Task: estimate the r²SCAN+rVV10 result for rhombohedral RbVC2O6 [R-3m].
Answer: computed direct gap E_g^dir 0.72 eV

Task: estimate the VASP (PBE+U) result for Ba in a 10 nm thick Ga20In16N36 layer.
Answer: defect level (VBM = 0) 1.021 eV, electron capture barrier 0.0597 eV, common logarithm of the Shockley–Read–Hall recombination lifetime -9.36 s and log₁₀ of the internal quantum efficiency at a current density of 10 A/cm² -1.62 %

Q: What does GGA-PBEsol give for akimotoite (MgSiO3) (external pressure of 3 GPa) (remark: doubtful)?
A: The harmonic mean of the directional hole effective masses is 2.458 m_e.

Q: What does r2SCAN meta-GGA give for monoclinic GaMg3N3 [P2/m]?
A: The density ρ is 3.61 g/cm³, the E_hull (compound itself excluded from the hull) is 15 meV/atom and the atomization energy per atom is 4.02 eV/atom.

Task: estimate the an optimally tuned hybrid (PBE-based) result for NaZnP [P4/nmm].
Answer: optimally tuned short-range exact-exchange fraction 21.5 % and spread of the Wannier function used for tuning 3.93 Å²

Q: What does AM05 give for rhombohedral GeTe (external pressure of 1 GPa)?
A: The mean atomic volume is 25.8 Å³/atom.
In the lab, GeTe (Fm-3m) at ambient pressure shows a volume of 27.16 Å³/atom (diffraction).

Q: What does r2SCAN meta-GGA give for orthorhombic LaBrO4C [Amm2]?
A: The density ρ is 4.15 g/cm³, the E_hull (compound itself excluded from the hull) is 172 meV/atom and the atomization energy per atom is 5.40 eV/atom.

Task: estimate the r²SCAN+rVV10 result for LiCa3N [P63/mmc].
Answer: mean atomic volume 27.7 Å³/atom

Task: estimate the PET-OMAD-S (machine-learned potential) result for AlAs (uniaxially strained by +1.6% along [001]).
Answer: lowest q = 0 optical phonon frequency ν_opt (minus sign if imaginary) 346.8 cm^-1, mean κ_lat (T = 300 K) 63.71 W/(m·K), phonon thermal conductivity perpendicular to the c-axis at 300 K 62.39 W/(m·K), lattice thermal conductivity κ_L along c at 300 K 66.34 W/(m·K) and κ_l,avg (300 K, no isotope scattering) 63.71 W/(m·K)
Experimentally, unstrained AlAs (F-43m) has a thermal conductivity of 0.8 W/(cm K) (300 K) and a thermal conductivity of 84 W/(m K) (bulk, approximate value). Experimentally, unstrained AlAs (sphalerite, F-43m) has a thermal conductivity of 84 W/(m K) (300 K).

Task: estimate the r²SCAN+U result for RaBaFe4O8 [P-4].
Answer: magnetic moment 0.00 μB per atom

Q: What does rVV10 give for tetragonal B2NP [I-42d] (biaxially strained by +1.5% in the (110) plane)?
A: The electron effective mass m* is 0.36 m_e.

Q: What does LAK give for rhombohedral Cs2TeBr3I3 [R3m] (remark: doubtful: it includes the strain energy of another functional's geometry)?
A: The heat of formation is -1.24 eV/atom.

Q: What does HSE06 hybrid DFT give for Na3SbSeS3 [R3m]?
A: The computed direct gap E_g^dir is 2.81 eV.

Task: estimate the GGA-PBEsol result for CdSe [Cmc21].
Answer: length of lattice vector a 4.310 Å, unit-cell parameter b 7.458 Å, c-axis lattice parameter 7.031 Å, density ρ 5.624 g/cm³, mean nearest-neighbour (NN) spacing 2.636 Å and mean bond length at the Se site for 4-fold coordination 2.638 Å
As measured, CdSe (hexagonal, P63mc) has a density of 5.68 g/cm³ (single crystal, 293 K).

Q: What does GGA-PBEsol give for cubic ordered Ga0.25Al0.75As [P-43m]?
A: The electron effective mass m* is 0.14 m_e.

Q: What does r²SCAN+rVV10 give for monoclinic Mo2ZrO8 [C2/m]?
A: The hole effective mass in the heaviest direction is 4.55 m_e, the energy separation to the next band at the valence band maximum is 0.35 eV, the minimum CB to CB+1 separation ΔE_min around the CBM is 0.21 eV and the smallest energy separation to the next band among states near the valence band maximum is 0.17 eV.

Task: estimate the r²SCAN+U result for monoclinic CoNiF6 [P2_1/c].
Answer: density ρ 4.15 g/cm³ and E_hull (compound itself excluded from the hull) 24 meV/atom

Task: estimate the r²SCAN+rVV10 result for rhombohedral Ba6N2Te3 [R-3c].
Answer: density ρ 5.52 g/cm³ and atomization energy per atom 4.29 eV/atom

Q: What does PBE+D3(BJ) give for trigonal ZnSiN2 [P3m1]?
A: The harmonic mean of the directional hole effective masses is 0.715 m_e.

Q: What does r2SCAN meta-GGA give for LaB6 [Pm-3m]?
A: The electrical resistivity due to phonon scattering at 300 K in the direction of highest conductivity, calculated with r²SCAN is 7.10 μΩ cm, the resistivity anisotropy ρ_max/ρ_min (r2SCAN) is 1, the Ziman resistivity ρ_e-ph at T = 77 K (r²SCAN) is 0.99 μΩ cm, the phonon-limited (1/ρ)(dρ/dT) at T = 300 K from r2SCAN is 0.45 % per K, the Drude relaxation time at 300 K is 22.5 fs and the ħω_p (r²SCAN) is 5.54 eV.
In the lab, LaB6 (Pm-3m) shows a plasma energy of 4.3 eV (single crystal, conduction electrons, interband contribution separated, reflectivity).

Task: estimate the PET-MAD-S 1.6 (machine-learned potential) result for A15 Nb3Sb (uniaxially strained by -1.2% along [001]).
Answer: mean atomic volume 18.4 Å³/atom
As measured, unstrained Nb3Sb (Pm-3n) has a volume of 18.24 Å³/atom (diffraction).

Q: What does r2SCAN meta-GGA give for LuRu3Si2 [P6/mmm]?
A: The mean atomic volume is 15.7 Å³/atom.

Task: estimate the revTPSS result for B2 OsZr.
Answer: heat of formation -0.54 eV/atom

Task: estimate the HSE06 hybrid DFT result for rhombohedral Ir2Bi3I3 [R32].
Answer: computed band gap E_g 0.00 eV